InSb2Se in P-1 by r2SCAN meta-GGA => computed band gap 0.93 eV
Sr₂NiZn in R3m by r2SCAN+rVV10 => computed band gap 0.00 eV
CsCuTe in C2/m by HSE06 hybrid DFT => computed band gap 1.64 eV
Hf₂TiZrN₄ in P2/m, lattice fixed to that of Hf₂TiNbN₄ by HSE06 hybrid DFT => computed band gap 0.00 eV
Si3B4O12 in C2 by r2SCAN+rVV10 => computed band gap 6.58 eV
TiS2 in P-3m1 by HSE06+D3 => computed band gap 0.38 eV; vs experimental value: band gap = 0.17 eV (1T)
DyMnFe in Imma by r2SCAN meta-GGA (remark: 4f levels left out) => computed band gap 0.00 eV
Hf₃S₅Te in P31m by DFT-LDA => computed band gap 0.66 eV
Pb2Cu2Cl7 in C2/m by r2SCAN+U+rVV10 => computed band gap 0.75 eV
H₂SeO₃ in P2₁2₁2₁ by r2SCAN+rVV10 => computed band gap 4.91 eV
C28H22Cl4N2Pt in P-1 by r2SCAN+rVV10 => computed band gap 1.82 eV
V₅Ga₄ in I4/mmm by MS-PBEl => computed band gap 0.00 eV
Ra₃Y₂O₅Cl₂ in I4/mmm by HSE06 hybrid DFT => computed band gap 5.18 eV
Rb3AsO4 in Pnma by HSE06 hybrid DFT => computed band gap 5.22 eV
ordered Si₀.₂₅Ge₀.₇₅O₂ in P4̄, (001) plane strained biaxially by +1.2% by r2SCAN50 => computed band gap 10.08 eV
BaCrS₂ in P4/nmm by r2SCAN meta-GGA => computed band gap 0.00 eV
TiIrCu₄ in F4̄3m by mBEEF => computed band gap 0.00 eV
BaNdReN₄ in P2₁/m by HSE06 hybrid DFT (remark: 4f levels left out) => computed band gap 3.15 eV
Ag₂O₃ in Fdd2, (100) plane strained biaxially by +2% by evGW@r2SCAN => computed band gap 1.50 eV
ZrTa4Nb5 in P4/mmm by r2SCAN meta-GGA => computed band gap 0.00 eV
MnSnS₄ in P2/m by r2SCAN+rVV10 => computed band gap 0.45 eV
2H-WSe₂, ε_biax = +4.5% in the (0001) plane, all other strains zero by evGW@r2SCAN => computed band gap 0.98 eV; vs experimental value: unstrained WSe2 (2H, P63/mmc): band gap = 1.2 eV
BiCoO₃ in R3̄ by r2SCAN+U => computed band gap 2.34 eV; vs experimental value: BiCoO3 (tetragonal perovskite, P4mm): band gap = 1.7 eV (powder, soft X-ray emission and absorption)
KCaPrBr₆ in P3̄1c by HSE06 hybrid DFT (remark: 4f levels left out) => computed band gap 5.38 eV